Compound  Symmetry  Case  Theory  Remark  Result  experiment
Sc2Ni3Si2  Pbam  -  r²SCAN  -  mean interband ε2 from 800 to 2500 nm 27  -
MnF3  P-1  -  r2SCAN+U  -  elastic constant (C44) 17.2 GPa; elastic constant (C55) 20.5 GPa; elastic constant (C66) 15.2 GPa; elastic constant (C14) -0.5 GPa; elastic constant (C15) 0.6 GPa; elastic constant (C16) -8.5 GPa  -
Ca8N4S  F-43m  -  r²SCAN  -  largest Pockels coefficient 3.06 pm/V; largest n3r 63.9 pm/V; largest n3r over the permittivity along the field 4.22 pm/V; refractive index 2.755  -
Mg2GeO4  Imma  -  r²SCAN  -  vibrational free energy (50 K) 78 meV/atom; vibrational free energy (100 K) 78 meV/atom; vibrational free energy (200 K) 73 meV/atom; vibrational free energy (298 K) 62 meV/atom; vibrational free energy (600 K) -6 meV/atom; vibrational free energy (1000 K) -150 meV/atom  -
HfTi3C2As2  P3m1  -  r²SCAN  -  bulk modulus 178 GPa  -
HgZnSSe  R3m  -  Stillinger-Weber (force field)  without LO-TO splitting  top optical phonon 425 cm-1  -
SmPd2Al3  P6/mmm  -  optB86b-vdW  -  volume 17.8 Å³/atom  volume = 17.76 Å³/atom (diffraction)
Sr2MnO2Cl2  I4/mmm  +1.6% strain applied along the [001] axis  HSE06  -  largest spin moment on one atom 4.293 μB; energy relative to the unstrained cell 0.796 meV/atom; uniaxial stress, positive in tension 0.842 GPa  -
P63/mmc LiO(11-20) on F-43m ZnTe(110)  -  -  r2SCAN+rVV10  -  work of separation 0.52 J/m²; shortest distance across 2.05 Å; interface dipole -1.73 eV  -
Fe5Co2  C2/m  -  r²SCAN  -  states at the Fermi level 0.39 per eV per atom  -
C13H14Cl2N2Pb  P2_1/m  -  r2SCAN+rVV10  -  shear modulus 4.0 GPa; Young's modulus 10.9 GPa; Poisson ratio 0.38; density 2.30 g/cm³; hydrostatic bulk modulus 14.7 GPa; universal anisotropy index 11  -
Ag3AlTe4  I-42m  -  r2SCAN+rVV10  -  shear modulus 5.7 GPa; Young's modulus 16.5 GPa; Poisson ratio 0.44; density 5.89 g/cm³; hydrostatic bulk modulus 49.6 GPa; universal anisotropy index 4.3  -